Simulation summary

Ca3WO6 (tricalcium tungstate) [P21/c, #14], +1.2% (100) biaxial strain / DFT-PBEsol / volume: 12.9 Å^3/atom; vs experiment: unstrained Ca3WO6 (P21/c): volume 12.91 Å³/atom (diffraction)
Si3B4 [P-1, #2] / DFT-r2SCAN / volume: 13.0 Å^3/atom
Co4Al2Si3Ge [Cm] / DFT-r2SCAN / volume: 12.3 Å^3/atom
MgTiPt2 intermetallic [P4/mmm, #123] / DFT-r2SCAN / volume: 15.5 Å^3/atom